Calculated properties

1. Si2CGe [Cm]: PET-OMat-S (machine-learned potential) V/N 15 Å³/atom
2. PdCoLaGe2 [I-4m2]: DFT (r2SCAN) bulk modulus 108 GPa
3. La3NiGa8Al2 [Pmmm]: DFT (r2SCAN) ε1 at 633 nm 3.7, imaginary part of the dielectric function at 633 nm 23
4. orthorhombic GeS [Pnma], +5.4% shear strain between [010] and [001]: DFT (LDA) hole effective mass (harmonic mean over directions) 1.075 m_e [measured: unstrained GeS (orthorhombic layered, Pnma): hole mass = 1.59 m_e (along b, 77 K, ARPES)]
5. InBiS2 [P21/m], (100)-oriented surface: r2SCAN+rVV10 vacuum work function 4.6 eV
6. brannerite-type V2CoO6, (010)-oriented surface, outermost layer a half-occupied layer of V2CoO6, subsurface V2CoO6: r2SCAN+U surface formation energy 0.8 J/m^2
7. LuKP2O7 [P21/c]: DFT (r2SCAN) Pugh ratio (K/G) 1.43, longitudinal sound velocity 4.33 km/s, transverse sound velocity 2.60 km/s, Debye velocity 2.88 km/s, Debye temperature 346 K, κL,min 0.86 W m-1 K-1
8. Ba3In2P4 [C2/c], Cr on In's site: hybrid DFT (HSE06) E(+1/0) - E_VBM 0.40 eV, E_CBM - E(+1/0) 1.42 eV, E(0/−1) - E_VBM 0.76 eV, E_CBM - E(0/−1) 1.06 eV, E(−1/−2) - E_VBM 1.36 eV, E_CBM - E(−1/−2) 0.46 eV
9. WMoSe2S2 [P-3m1], at 300 K: r2SCAN+rVV10 percentage ratio of third-order to harmonic forces under classical thermal sampling 12, percentage share of four-phonon interactions in the scattering of heat-conducting phonons 3, 100 × κC/(κP + κC) 0.00
10. SnKSb [P63mc]: HSE06 with spin–orbit coupling ni at room temperature 4.5e+13 cm^-3, ni at 600 K 7e+16 cm^-3, ni at 900 K 1.1e+18 cm^-3
11. TaNiSr4O8 [Cmmm]: r2SCAN+U shifted to the HSE06 gap calculated optical absorption onset relative to Eg 0.48 eV, optical absorption edge at 10 μm⁻¹ (direct transitions only) 2.63 eV, α_dir(589 nm) 0.00 per μm, ideal solar conversion efficiency of a 0.5 micron thick PV cell without phonon-assisted absorption 13.3 %
12. RhSi3P3 [P21]: r2SCAN with spin–orbit coupling undoped electrical conductivity over relaxation time along the best-conducting direction at 900 K 0.0049 ×10¹⁸ per Ω m s, σ2/τ (undoped, 900 K) 0.0022 ×10¹⁸ per Ω m s, undoped σ/τ along the least conducting axis at 900 K 0.00091 ×10¹⁸ per Ω m s
13. SnIn3Pt4 [Fmmm], using the Pt4In3Ga cell parameters: DFT-PBEsol Debye characteristic temperature from elastic data 174.9 K
14. CdCu2GeTeSe3 [Cm]: r2SCAN+rVV10 V/N 24 Å³/atom
15. InFe3Sr4O12 [Im-3m]: r2SCAN+U O 2p electron count per atom (filled states) 5.1, centre of gravity of the occupied O 2p states with respect to the Fermi energy -2.40 eV
16. Ga2BaSb2O7 [R32], hole carriers: r2SCAN with spin–orbit coupling S at carrier concentration 1e+18 cm⁻³ and T = 900 K 813 uV/K, S at carrier concentration 1e+19 cm⁻³ and T = 900 K 615 uV/K, S at carrier concentration 1e+20 cm⁻³ and T = 900 K 417 uV/K, S at carrier concentration 1e+21 cm⁻³ and T = 900 K 224 uV/K
17. HgMgSe2 [Pmn21], conduction-band electrons: HSE06 with spin–orbit coupling S at carrier concentration 1e+18 cm⁻³ and T = 600 K -334 uV/K, S at carrier concentration 1e+19 cm⁻³ and T = 600 K -155 uV/K, S at carrier concentration 1e+20 cm⁻³ and T = 600 K -48 uV/K
18. OsMnBaO6 [P-31c]: DFT (r2SCAN) (remark: doubtful) V/N 14 Å³/atom
19. C14H10Br2CuN4 [P21/c]: r2SCAN+rVV10 n-type DOS effective mass 13 m_e, effective density of states in the conduction band at room temperature 1.1e+21 cm^-3, energy distance to the next-lowest conduction band with the same spin orientation 0.00 eV, hole effective mass 11 m_e, hole DOS effective mass 6.6 m_e, 300 K effective density of valence-band states NV 4.3e+20 cm^-3
20. AuNbTaN [Cmcm], (010)-oriented surface: DFT (r2SCAN) vacuum work function 4.8 eV
21. ZnHgTe2 [P-4m2]: r2SCAN with spin–orbit coupling (remark: The undoped crystal's own electrons and holes change the coefficient by 10 μV/K or more up to 10¹⁸ per cm³ at 600 K and up to 10¹⁹ at 900 K, and the second set's often at heavier doping and lower temperature too. Those values, of which some even have their sign reversed, hang on the gap, and on giving electrons and holes the same relaxation time. r2SCAN usually makes a gap too narrow. HSE06 gives these bands a gap of 0.67 eV) 300 K thermoelectric power (TEP) without doping -391 uV/K, 600 K thermoelectric power (TEP) without doping -215 uV/K, 900 K thermoelectric power (TEP) without doping -150 uV/K
22. RhAgF6 [Fm-3m]: DFT (r2SCAN) total magnetic moment per atom 0.2 Bohr magnetons per atom
23. MoCd2LiF8 [Cmmm]: r2SCAN+U electron effective mass m* 0.58 m_e
24. ZrSHCl [R3m]: GLLB-SC hole effective mass (harmonic mean over directions) 0.907 m_e